Calculated properties

Within r2SCAN, Zn₄PdLa₂Ge₃ (P4̄m2) is found to have an energy above hull of 51 meV/atom, a cohesive energy of 3.55 eV/atom, a states at Fermi level of 0.37 per eV per atom, an unenhanced Sommerfeld coefficient of 8.8 mJ/(mol K²) and a density of 7.39 g/cm³.

Within r2SCAN, CaLa2Ni2 (P4/mbm) is found to have an energy above hull of 75 meV/atom, a cohesive energy of 3.99 eV/atom, a states at Fermi level of 0.90 per eV per atom, an unenhanced Sommerfeld coefficient of 10.55 mJ/(mol K²) and a density of 5.78 g/cm³.

CuSr₂O₄ (I4/mmm) (under 4 GPa pressure) was studied in PBEsol+DMFT, where its electronic heat capacity coefficient γ equals 1.995 mJ/(mol K²).

PtBa₅ (Cm) was studied in r2SCAN, where its energy above hull equals 74 meV/atom, its cohesive energy equals 2.96 eV/atom, its states at Fermi level equals 0.77 per eV per atom, its unenhanced Sommerfeld coefficient equals 10.92 mJ/(mol K²), its density equals 4.51 g/cm³ and its formation energy with spin-orbit coupling equals -0.291 eV/atom.

Experiment gives unstrained MnGe (P213) a Sommerfeld coefficient of 16 mJ/(mol K²). manganese monogermanide (MnGe) (P2₁3) (+3% [001] uniaxial strain) was studied in PBEsol+DMFT, where its electronic heat capacity coefficient γ equals 21.20 mJ/(mol K²).

A (110) slab of NiLaCa₂ (P4mm) (slab thickness = 5.0 Å) was studied in PBEsol+DMFT, where its electronic heat capacity coefficient γ equals 14.940 mJ/(mol K²).

Mg₅Ca₆Sr (Cmmm) was studied in r2SCAN, where its energy above hull equals 56 meV/atom, its cohesive energy equals 1.93 eV/atom, its states at Fermi level equals 0.81 per eV per atom, its unenhanced Sommerfeld coefficient equals 22.8 mJ/(mol K²) and its density equals 1.84 g/cm³.

Within PBEsol+DMFT, the (001) surface of Zr2NbCN2 (I4/mmm) (13.7 Å film) is found to have an electronic heat capacity coefficient γ of 3.990 mJ/(mol K²).

Al₅Y₄Si₆ (Cmc2₁) was studied in r2SCAN, where its energy above hull equals 84 meV/atom, its cohesive energy equals 4.62 eV/atom, its states at Fermi level equals 0.38 per eV per atom, its unenhanced Sommerfeld coefficient equals 13.3 mJ/(mol K²) and its density equals 3.69 g/cm³.

WNb₂B₆ (R3̄m) (using the Mo₂WB₆ cell parameters) was studied in PBEsol+DMFT, where its electronic heat capacity coefficient γ equals 8.604 mJ/(mol K²).

Within PBEsol+DMFT, SnNiCuAg (Pmmm) is found to have an electronic heat capacity coefficient γ of 4.708 mJ/(mol K²).

Cu3Sn with Fe on 6 of 30 Cu sites and Zn on 5 of 10 Sn sites was studied in r2SCAN, where its volume change on forming from the elements equals -6.19 %, its heat of formation equals -0.00447 eV/atom and its energy above competing phases equals 0.035 eV/atom.

Within r²SCAN+rVV10, a-Sc₂O₃-ZrO₂-HfO₂ (molar ratio 32.5:39.7:27.8) (remark: a learned potential made the glass) is found to have a vibrational entropy at 300 K of 2.26 k_B per atom and a zero-point energy of 67.9 meV/atom.

Pt₄Mn₃Sc (Pmma) was studied in r2SCAN, where its energy above hull equals 40 meV/atom, its cohesive energy equals 5.42 eV/atom, its states at Fermi level equals 0.39 per eV per atom, its unenhanced Sommerfeld coefficient equals 7.36 mJ/(mol K²), its density equals 13.25 g/cm³ and its formation energy with spin-orbit coupling equals -0.839 eV/atom.

Within PET-OMAD-S (machine-learned potential), A15 OsNb₃ is found to have a lowest optical phonon at the zone centre (negative if imaginary) of 123.6 cm⁻¹, a mean linear thermal expansion coefficient at 300 K of 5.061 10⁻⁶/K, a mean Grüneisen parameter at 300 K of 1.349, a heat capacity at constant pressure at 300 K of 95.56 J/(mol K) and an entropy at 298.15 K of 134.32 J/(mol K).

ZrHfMg₂N₄ (P2/m) was studied in r2SCAN, where its isochoric heat capacity (50 K) equals 16.0 J/(mol K), its isochoric heat capacity (100 K) equals 52.8 J/(mol K), its isochoric heat capacity (200 K) equals 116.8 J/(mol K), its isochoric heat capacity (298 K) equals 152.0 J/(mol K), its isochoric heat capacity (600 K) equals 184.8 J/(mol K) and its isochoric heat capacity (1000 K) equals 194.4 J/(mol K).